Simulation summary

Within DFT (r2SCAN), InTe (Fm-3m) is found to have an αV/3 (300 K) of 23.23 ppm/°C, a macroscopic Grüneisen parameter at 300 K of 2.354, a constant-pressure heat capacity at 300 K of 52.26 J/(mol K) and a third-law entropy at 298.15 K of 100.62 J/(mol K). Experiment gives InTe (I4/mcm) a heat capacity of 50.68 J/(mol K) (298.15 K, adiabatic calorimetry) and a standard entropy of 25.26 cal/(mol K) (298 K).
rock salt ThN was studied in DFT (PBEsol), where its αV/3 (300 K) equals 5.633 ppm/°C, its macroscopic Grüneisen parameter at 300 K equals 1.475, its constant-pressure heat capacity at 300 K equals 45.26 J/(mol K) and its third-law entropy at 298.15 K equals 57.00 J/(mol K). Measurements on ThN (Fm-3m) find a linear thermal expansion coefficient of 7.38 10⁻⁶/K (cubic, 291 to 1050 K), a heat capacity of 45.2 J/(mol K) (298 K) and a standard entropy of 56.07 J/(mol K) (298 K).
Within DFT (PBEsol), LaYV2O8 (I-4m2) is found to have an αV/3 (300 K) of 3.615 ppm/°C, a macroscopic Grüneisen parameter at 300 K of 0.596, a constant-pressure heat capacity at 300 K of 226.3 J/(mol K) and a third-law entropy at 298.15 K of 245.5 J/(mol K).
Within PET-OMAD-S (machine-learned potential), merenskyite (PdTe2) is found to have an αV/3 (300 K) of 14.09 ppm/°C, a macroscopic Grüneisen parameter at 300 K of 1.867, a constant-pressure heat capacity at 300 K of 74.37 J/(mol K) and a third-law entropy at 298.15 K of 125.88 J/(mol K). Measurements on it find a linear thermal expansion coefficient of 12 10⁻⁶/K (Cd(OH)2 (C6) type, along a, 293 to 847 K, high-temperature X-ray diffraction), a heat capacity of 18.31 cal/(mol K) (298 K) and a standard entropy of 30.25 cal/(mol K) (298 K).
Within DFT (PBEsol), MgH2 (Pnma) (remark: doubtful) is found to have an αV/3 (300 K) of 24.67 ppm/°C, a macroscopic Grüneisen parameter at 300 K of 2.002, a constant-pressure heat capacity at 300 K of 37.35 J/(mol K) and a third-law entropy at 298.15 K of 33.03 J/(mol K). When MgH2 (P42/mnm) is measured, the heat capacity is 8.443 cal/(mol K) (298 K) and the standard entropy is 31.1 J/(mol K) (single crystal, 298 K).
Within PET-OMAD-S (machine-learned potential), Pd3PtAs8 (R-3) is found to have an αV/3 (300 K) of 9.188 ppm/°C, a macroscopic Grüneisen parameter at 300 K of 1.587, a constant-pressure heat capacity at 300 K of 283.1 J/(mol K) and a third-law entropy at 298.15 K of 369.2 J/(mol K).
Within DFT (r2SCAN), MgCrO4 (Cmcm) is found to have an αV/3 (300 K) of 10.03 ppm/°C, a macroscopic Grüneisen parameter at 300 K of 0.841, a constant-pressure heat capacity at 300 K of 106.32 J/(mol K) and a third-law entropy at 298.15 K of 101.10 J/(mol K).
Within DFT (PBEsol), PdAl2 (Fm-3m) is found to have an αV/3 (300 K) of 9.645 ppm/°C, a macroscopic Grüneisen parameter at 300 K of 1.539, a constant-pressure heat capacity at 300 K of 70.02 J/(mol K) and a third-law entropy at 298.15 K of 86.25 J/(mol K).
AuCu3-type LaPb3 was studied in PET-OMAD-S (machine-learned potential), where its αV/3 (300 K) equals 25.49 ppm/°C, its macroscopic Grüneisen parameter at 300 K equals 2.444, its constant-pressure heat capacity at 300 K equals 104.56 J/(mol K) and its third-law entropy at 298.15 K equals 230.80 J/(mol K). In experiments on it, the linear thermal expansion coefficient is 17.7 10⁻⁶/K (298 K, thermal expansion measured between 77 and 900 K).
Within PET-OMAD-S (machine-learned potential), Zr4PN3 (Pm-3m) is found to have an αV/3 (300 K) of 8.577 ppm/°C, a macroscopic Grüneisen parameter at 300 K of 2.036, a constant-pressure heat capacity at 300 K of 169.84 J/(mol K) and a third-law entropy at 298.15 K of 190.72 J/(mol K).
TiVRu2 (P4/mmm) was studied in DFT (PBEsol), where its αV/3 (300 K) equals 7.441 ppm/°C, its macroscopic Grüneisen parameter at 300 K equals 1.966, its constant-pressure heat capacity at 300 K equals 96.00 J/(mol K) and its third-law entropy at 298.15 K equals 116.32 J/(mol K).
B1 RbCl was studied in PET-OMAD-S (machine-learned potential), where its αV/3 (300 K) equals 37.81 ppm/°C, its macroscopic Grüneisen parameter at 300 K equals 1.581, its constant-pressure heat capacity at 300 K equals 51.66 J/(mol K) and its third-law entropy at 298.15 K equals 95.96 J/(mol K). Experimentally, it has a linear thermal expansion coefficient of 35.4 10⁻⁶/K (300 K), a Grüneisen parameter of 1.57 (NaCl structure, 298 K, thermal expansion data), a heat capacity of 51.21 J/(mol K) (rock-salt, 298 K) and a standard entropy of 95.9 J/(mol K) (298 K).